crystal, symmetry, case, experimental value, theory, result
tetragonal Cs8 I6 Pd1, "I4/mmm, no. 139", (001) face, -, r2SCAN+rVV10, surface energy 0.24 J/m²
high-temperature LaBO₃, -, point defect Ge_B, -, r2SCAN with HSE06 band edges, zero phonon line (electron capture at charge +1) 3.23 eV; classical barrier to nonradiative capture (electron capture at charge +1) 0.01 eV
triclinic C₁₀H₁₃NOS, "P1̄, no. 2", -, -, r2SCAN+rVV10, bulk modulus 11 GPa
α-MoSi₂, "I4/mmm, no. 139", -, volume = 13.42 Å³/atom (diffraction), HSEsol, volume 13.1 Å³ per atom
CaScPt2Al, I-4m2, -, -, r2SCAN, field gradient Vzz (Ca) 2.87 ×10²¹ V/m²; field gradient's asymmetry (Ca) 0.00; quadrupole coupling size (Ca) 2.83 MHz; highest NQR line (Ca) 0.606 MHz; field gradient Vzz (Sc) 2.63 ×10²¹ V/m²; field gradient's asymmetry (Sc) 0.00
monoclinic Ag2 Cd1 Se2 Si1 Te2, "C2, no. 5", "point defect F_Te, at the chemical potential limit most favorable to the defect", -, r2SCAN+rVV10 with HSE06 band edges, formation energy with Fermi level in mid gap 1.36 eV
Ag4SbTe, P4/mmm, -, -, r2SCAN, wavelength (dip in reflectance) 520 nm; reflectance (dip in reflectance) 36 %
orthorhombic La1 S3 Yb1, "Pnma, no. 62", T = 300 K, -, r2SCAN, frequency below which heat is carried in 100 nm grains (50%) 49 cm-1; frequency below which heat is carried in 100 nm grains (90%) 126 cm-1